{"formula": "rhombohedral molybdenum(IV) sulfide", "case": "+0.8% uniaxial strain along [11-20]", "xc": "non-SCC DFTB+LJ (tight binding)", "hole effective mass (harmonic mean over directions) [m_0]": 0.635, "experiment": "unstrained MoS2 (2H, P63/mmc): hole mass 0.8 m_e (in the basal plane, 20 K, ARPES)"}
{"formula": "tetragonal InSc₂N₃", "sg": "No. 139", "case": "+0.75% biaxial strain in the (001) plane", "xc": "GGA-PBEsol", "remark": "doubtful", "hole effective mass (harmonic mean over directions) [m_0]": 0.373}
{"formula": "rhombohedral germanium monotelluride", "xc": "GGA-PBEsol", "hole effective mass (harmonic mean over directions) [m_0]": 0.127, "shear modulus (VRH average) [GPa]": 33.22, "Young's modulus E in the Hill approximation [GPa]": 79.63, "elastic tensor component C11 [GPa]": 106.0, "elastic tensor component C12 [GPa]": 19.17, "experiment": "hole mass 0.3 m_e (2e+20 carriers per cm³, density-of-states), shear modulus 20 GPa (resonant ultrasound spectroscopy at room temperature), Young's modulus 50.9 GPa (resonant ultrasound spectroscopy at room temperature)"}
{"formula": "cubic BaCl2", "sg": "Fm-3m", "case": "at 6 GPa", "xc": "PBEsol+D3", "hole effective mass (harmonic mean over directions) [m_0]": 0.920}